Calculated properties

DFT (r2SCAN) run on CaSbF5 (space group P21/c) (remark: without LO-TO splitting) finished: maximum zone-center phonon frequency (no LO-TO splitting) = 535 cm⁻¹
DFT (LDA) run on Ga₂S₂Se (space group Imm2, No. 44) finished: formation enthalpy = -0.68 eV atom⁻¹
DFT (r2SCAN) run on IrCaBa₂O₆ (space group Fm3̄m, No. 225), at 300 K finished: cubic anharmonicity of the forces at classical thermal amplitudes as a percentage of the harmonic term = 17, percent of heat-carrying phonon scattering due to four-phonon processes = 35, off-diagonal contribution to lattice thermal conductivity in percent = 8
r²SCAN+U run on Co₂CuO₄ (space group I4₁/amd, No. 141) finished: m_h* (ab plane) = 2.8 m0, c-axis hole effective mass = 7.4 m0
r²SCAN+rVV10 with HSE06 band edges run on AuNa₂Sb (space group Cmcm, No. 63), Sn-for-Sb substitution (SnSb) finished: unpaired electron count at charge 0 = 1, unpaired electron count at charge -1 = 0.00
DFT (r2SCAN) run on Zn₃Ag₂Ba₂ (space group C2/m, No. 12) finished: theoretical bandgap = 0.00 eV
r²SCAN + spin-orbit coupling run on ZrP₂S₆ (space group P4₂/m, No. 84), holes finished: absolute Seebeck coefficient S(T = 600 K) at doping level N = 1e+18 cm⁻³ = 686 uV/K, absolute Seebeck coefficient S(T = 600 K) at doping level N = 1e+19 cm⁻³ = 487 uV/K, absolute Seebeck coefficient S(T = 600 K) at doping level N = 1e+20 cm⁻³ = 289 uV/K, absolute Seebeck coefficient S(T = 600 K) at doping level N = 1e+21 cm⁻³ = 100 uV/K
DFT (r2SCAN) run on austinite CaZnAsO₅H finished: Raman shift Δν̃ of the most intense peak = 816 cm⁻¹, percentage contribution of the strongest mode to the total integrated Raman intensity = 32, scattering efficiency of the strongest Raman-active phonon = 170 ×10⁻⁹ per cm per sr, Raman efficiency summed over all modes = 540 ×10⁻⁹ per cm per sr, directionally averaged high-frequency permittivity = 3.25
r²SCAN + spin-orbit coupling run on rhombohedral AgBiSe2 (space group R-3m) (remark: The undoped crystal's own electrons and holes change the coefficient by 10 μV/K or more up to 10¹⁸ per cm³ at 300 K, up to 10¹⁹ at 600 K and up to 10²⁰ at 900 K, and the second set's often at heavier doping and lower temperature too. Those values hang on the gap, and on giving electrons and holes the same relaxation time. r2SCAN usually makes a gap too narrow. HSE06 gives these bands a gap of 0.38 eV) finished: ratio of a-axis electrical conductivity to relaxation time at 300 K without doping = 0.049 ×10¹⁸ per Ω m s, ratio of a-axis electrical conductivity to relaxation time at 600 K without doping = 1.5 ×10¹⁸ per Ω m s, ratio of a-axis electrical conductivity to relaxation time at 900 K without doping = 5.8 ×10¹⁸ per Ω m s, c-axis electrical conductivity per relaxation time σ/τ of the undoped material at 300 K = 0.024 ×10¹⁸ per Ω m s, c-axis electrical conductivity per relaxation time σ/τ of the undoped material at 600 K = 0.71 ×10¹⁸ per Ω m s, c-axis electrical conductivity per relaxation time σ/τ of the undoped material at 900 K = 3.1 ×10¹⁸ per Ω m s
r²SCAN+rVV10 with HSE06 band edges run on CdI2-type HfS₂, Hf vacancy defect (VHf), in the growth that favours it most finished: charge-state -4 formation energy (E_F at the VB maximum) = 8.45 eV
HSE06 + spin-orbit coupling run on CaGe₂ (space group P3̄m1, No. 164) finished: Seebeck coefficient S_a of the undoped material at 300 K = -32 uV/K, Seebeck coefficient S_a of the undoped material at 600 K = -58 uV/K, Seebeck coefficient S_a of the undoped material at 900 K = -77 uV/K
DFT (r2SCAN) run on MgYbF₄ (space group C2/c, No. 15) finished: formation enthalpy = -3.89 eV atom⁻¹
r²SCAN+SOC run on Mo₃Ta₂ (space group P4/mmm, No. 123), Nb-for-Mo substitution (NbMo) (site 2 of 4), 16.7% Nb finished: average DOS within approximately ±0.4 eV of the Fermi level = 0.730 states/eV per atom
r²SCAN+U run on TiMnLaSrO₆ (space group P1, No. 1) finished: molecular-field ordering temperature = 49 K, θ_CW = 10 K, spin-wave bandwidth = 11 meV, spin-wave velocity v_sw (maximum) = 4.0 km/s, min. magnon speed = 0.27 km/s
r²SCAN+U run on Cr₃Sr₅O₁₂F (space group P6₃, No. 173) finished: magnetisation μ_0M = 0.11 T
DFT (r2SCAN) run on Nb₂SnO₆ (space group C2/c, No. 15), -2.4% uniaxial strain along [100] finished: a = 16.76 Å, b lattice parameter = 4.935 Å, c lattice constant = 5.604 Å, crystallographic density D_x = 5.740 g/cm3, mean nearest-neighbour (NN) spacing = 1.906 Å, minimum first-shell coordination distance d_min of O = 1.833 Å; vs experiment: Nb2SnO6 (C2/c): a = 17.12 Å (film, 20 nm, X-ray diffraction, on the paper's own axes)
DFT-PBEsol run on ZnH₂CdO₂Cl₂ (space group P3m1, No. 156) finished: min. optical phonon freq. at Γ (imag. as negative) = 22.22 cm⁻¹, mean high-frequency relative permittivity = 3.724, orientationally averaged refractive index in the long-wavelength limit = 1.930, linear birefringence (e-ray index minus o-ray index) = -0.101
hybrid DFT (HSE06) run on AgAu3Hg4S4 (space group P-1), -1.5% biaxial strain in the (100) plane finished: theoretical E_g (direct) = 2.019 eV, E_strain = 2.230 meV atom⁻¹, mean biaxial stress (tension positive) = -0.704 GPa
r²SCAN+U run on FeLaO₄ (space group I4₁/amd, No. 141) finished: θ_CW = 63 K
DFT (r2SCAN) run on Cr₈Co₃NiS₁₆ (space group R3m, No. 160) finished: mean atoms-in-molecules (AIM) basin volume for Ni = 13.1 Å3, mean atoms-in-molecules (AIM) basin volume for Co = 13.0 Å3, mean atoms-in-molecules (AIM) basin volume for Cr = 9.5 Å3, mean atoms-in-molecules (AIM) basin volume for S = 22.3 Å3
r²SCAN+rVV10 run on spinel MgEr₂Se₄ finished: m_e* (DOS) = 0.38 m0, CB effective density of states at 300 K = 5.9e+18 cm^-3, gap to the next-higher conduction band = 0.51 eV, effective mass of holes = 0.95 m0, valence band DOS mass = 2.2 m0, hole effective density of states (Nv) at 300 K = 8.2e+19 cm^-3
HSE06 + spin-orbit coupling run on AuPS₄ (space group P1̄, No. 2) finished: S_undoped(900 K) = -180 uV/K
LAK run on Pb3S2Se (space group Immm), (100) surface, 4.2 Å film finished: surface ionization potential (IP) = 4.92 eV
DFT-PBEsol run on KYTe₂O₆ (space group Pnma, No. 62) finished: mean atomic volume = 17.1 Å³ per atom; vs experiment: volume = 17.39 Å³/atom (298 K, diffraction)
DFT (r2SCAN) run on RhZr₃Hf₂ (space group R3̄m, No. 166), on the lattice of Hf2Ti3Rh finished: electrical resistivity at 300 K = 67.1 micro-ohm cm
r²SCAN+U run on BaMnB2O5 (space group P21/c), at 300 K finished: κ_lat = 2.4 W/(m K), isotope-pure lattice thermal conductivity (LTC) = 2.5 W/(m K), phonon thermal conductivity κ_ph in grains of size 100 nm = 1.8 W/(m K), lattice contribution to the thermal diffusivity = 1.2 mm²/s, constant-volume heat capacity = 2.09 MJ/(m³ K), specific-heat-weighted anharmonic phonon linewidth in percent of frequency = 2.6
DFT (r2SCAN) run on Al₄Ga₃AuCa₂ (space group P4̄m2, No. 115) finished: R at λ = 450 nm = 61 %, R at λ = 550 nm = 59 %, R at λ = 633 nm = 53 %, R at λ = 650 nm = 52 %
DFT (r2SCAN) run on La2Ir4PtGe3 (space group P-4m2) finished: incompressibility = 167 GPa
DFT (r2SCAN) run on ScRhGe (space group P4/nmm) finished: number of electrons in occupied 4p states per Ge atom = 3.1, Ge 4p-band center vs. E_F (occupied states) = -3.24 eV
DFT (r2SCAN) run on Ba2CuSi2O7 (space group C2/c) finished: number of electrons in occupied 2p states per O atom = 5.2, centre of gravity of the occupied O 2p states with respect to the top of the valence band = -2.95 eV
DFT (r2SCAN) run on Sc3RuGa2AlGe2 (space group Amm2) finished: Im ε_inter at ħω = 3 eV = 21, Im ε_inter at ħω = 5 eV = 11
DFT (r2SCAN) run on Pt₂HfY₂ (space group P4/mbm, No. 127) finished: V_zz(Y) = -7.07 ×10²¹ V/m², electric field gradient asymmetry η at the yttrium nucleus = 0.45, electric field gradient asymmetry η at the hafnium nucleus = 0.00